Simulation summary

| Compound | Symmetry | System | Functional | Remark | Conduction-band effective mass [m₀] | measured |
|---|---|---|---|---|---|---|
| orthorhombic H2IKS | Pmma, no. 51 | - | r2SCAN+rVV10 | - | 0.44 | - |
| rhombohedral magnesium germanium nitride | R-3m, no. 166 | - | GLLB-SC | - | 0.46 | - |
| rhombohedral CNaOP | R3m, no. 160 | - | GGA-PBEsol | - | 1.52 | - |
| rocksalt magnesium sulfide | - | under biaxial strain of +2% in the (001) plane | GGA-PBEsol | - | 0.35 | - |
| ZnSe | F-43m | on the lattice of ZnS | PBEsol+D3(BJ) | - | 0.11 | unstrained ZnSe (phase not stated): electron mass 0.16 m_e (4.2 K, photoluminescence) |
| orthorhombic AsMgNa | Pnma, no. 62 | - | r²SCAN | - | 0.14 | - |
| orthorhombic MgO2Sn | Aem2, no. 39 | atomically thin sheet, 1-layer | GLLB-SC | - | 0.69 | - |
| tetragonal Al3GaN4 | I-42m, no. 121 | under biaxial strain of -1.5% in the (100) plane | AM05 | doubtful | 0.38 | - |
| rocksalt calcium selenide | Fm-3m, no. 225 | - | r²SCAN | - | 0.40 | - |
| zincblende boron nitride | - | - | RPBE | - | 0.39 | - |
| rhombohedral IGZO | R3m, no. 160 | +1% uniaxial deformation along [11-20] | r²SCAN | - | 0.21 | unstrained InGaZnO4 (amorphous): electron mass 0.34 m_e |
| NbO2Cl | P21/m | - | r²SCAN | - | 0.79 | - |
| cubic diamond (carbon) | - | under biaxial strain of -0.8% in the (001) plane | GGA-PBEsol | - | 0.39 | unstrained C (diamond, Fd-3m): electron mass 0.386 m_e (single crystal, conductivity, time-resolved cyclotron resonance) |
| tetragonal AlCdGaTe4 | I-4, no. 82 | - | LDA | - | 0.13 | - |
| monoclinic C8Si7Sn | Cm, no. 8 | under biaxial strain of +0.5% in the (001) plane | GGA-PBEsol | - | 0.29 | - |
| cubic cadmium selenide | F-43m, no. 216 | - | GGA-PBEsol | - | 0.05 | CdSe (F-43m): electron mass 0.119 m_e (film, doped, 10.5 nm, 4.2 K, cyclotron resonance) |
| fluorite calcium fluoride | - | under biaxial strain of +2% in the (111) plane | GLLB-SC | - | 0.62 | - |
| double perovskite Ba2NbO6Sc | Fm-3m, no. 225 | - | r²SCAN | - | 0.74 | - |
| cubic H3INa4 | Pm-3m, no. 221 | - | LDA | - | 0.45 | - |
| tetragonal MgO3Zn2 | I-4m2, no. 119 | uniaxial ε_[001] = +4.5%, ε⊥ = 0 | GLLB-SC | - | 0.31 | - |
| wurtzite copper(I) chloride | P63mc, no. 186 | - | PBE+D3(BJ) | - | 0.20 | CuCl (F-43m): electron mass 0.5 m_e (quoted handbook value) |
| monoclinic GeO8Sn2Zn2 | C2/m, no. 12 | - | r²SCAN | - | 0.24 | - |
| trigonal Al2AsGaP2 | P3m1, no. 156 | under biaxial strain of +2% in the (0001) plane | GLLB-SC | - | 0.17 | - |
| rhombohedral Al2AsSb | R3m, no. 160 | - | GGA-PBEsol | - | 0.08 | - |